{"compound": "N4O2Sc4Zr", "space_group": "No. 12", "method": "r2SCAN", "volume [Å³ per atom]": 12.4}
{"compound": "Ca3SiH2", "space_group": "Cmcm", "method": "r2SCAN", "volume [Å³ per atom]": 20.3}
{"compound": "fluorite-type cobalt disilicide", "system": "(111) plane strained biaxially by -1%", "method": "PBEsol", "volume [Å³ per atom]": 12.3, "experimental value": "unstrained CoSi2 (Fm-3m): volume 12.87 Å³/atom (diffraction)"}
{"compound": "Gd3SbO3", "space_group": "C2/m", "system": "at 5 GPa", "method": "PBEsol", "remark": "not the ground state", "volume [Å³ per atom]": 17.9, "experimental value": "Gd3SbO3 (C2/m) at ambient pressure: volume 19.30 Å³/atom (293 K, diffraction)"}
{"compound": "NaMgSbO4", "space_group": "I-4", "system": "at 20 GPa", "method": "PET-OMat-S (machine-learned potential)", "volume [Å³ per atom]": 11.5}
{"compound": "AgBi8Cu7O8Se2S6", "space_group": "Pm", "method": "r2SCAN+rVV10", "volume [Å³ per atom]": 16.5}
{"compound": "stetindite (cerium(IV) orthosilicate)", "method": "HSEsol", "volume [Å³ per atom]": 12.3, "experimental value": "volume 12.49 Å³/atom (diffraction)"}
{"compound": "Zr5Ni2Pt intermetallic", "space_group": "No. 115", "method": "r2SCAN", "volume [Å³ per atom]": 18.2}
{"compound": "Pd2PtAl intermetallic", "space_group": "No. 123", "method": "PBEsol", "volume [Å³ per atom]": 14.3}
{"compound": "bcc elemental tin", "method": "vdW-DF2", "volume [Å³ per atom]": 33.6, "experimental value": "Sn (I41/amd): volume 27.05 Å³/atom (diffraction)"}
{"compound": "Ca2Ge4AsP3", "space_group": "Pm", "method": "rVV10", "volume [Å³ per atom]": 22.4}
{"compound": "Ca2ScPd3", "space_group": "P4/mmm", "method": "r2SCAN", "volume [Å³ per atom]": 20.3}
{"compound": "CsCuThSe3", "space_group": "Cmcm", "method": "r2SCAN+rVV10", "volume [Å³ per atom]": 30.1}
{"compound": "Cs2NaTaTe2Se2", "space_group": "C2", "method": "SCAN", "volume [Å³ per atom]": 39.1}
{"compound": "strontium silver silicide Sr3AgSi2", "space_group": "No. 62", "method": "r2SCAN", "volume [Å³ per atom]": 30.0}
{"compound": "scandium silver tin sulfide ScAgSnS3", "space_group": "No. 36", "method": "PBEsol", "volume [Å³ per atom]": 21.4}
{"compound": "CaLaRhAu", "space_group": "Amm2", "method": "r2SCAN", "volume [Å³ per atom]": 24.4}
{"compound": "AsB2GaN2", "space_group": "No. 42", "method": "r2SCAN+rVV10", "volume [Å³ per atom]": 12.3}
{"compound": "GaS9SbSm4", "space_group": "No. 41", "method": "vdW-DF3-opt2", "volume [Å³ per atom]": 22.5, "experimental value": "volume 22.52 Å³/atom (293 K, diffraction)"}
{"compound": "aluminium nitride (AlN)", "space_group": "No. 216", "system": "under 12 GPa pressure", "method": "SCAN+rVV10", "volume [Å³ per atom]": 9.8, "experimental value": "AlN (P63mc) at ambient pressure: volume 10.43 Å³/atom (diffraction)"}
{"compound": "Gd2TcGa", "space_group": "P63cm", "method": "PBE+U", "volume [Å³ per atom]": 22.7}
{"compound": "Ti2Sn intermetallic", "space_group": "No. 194", "system": "uniaxial [11-20] strain of -1.5%", "method": "PBEsol", "volume [Å³ per atom]": 17.6, "experimental value": "unstrained Ti2Sn (P63/mmc): volume 17.81 Å³/atom (diffraction)"}
{"compound": "Mg3Pt2Au intermetallic", "space_group": "No. 123", "system": "(110) plane strained biaxially by -1.5%", "method": "AM05", "volume [Å³ per atom]": 15.7}
{"compound": "TiSnBi intermetallic", "space_group": "No. 70", "method": "r2SCAN", "volume [Å³ per atom]": 23.2}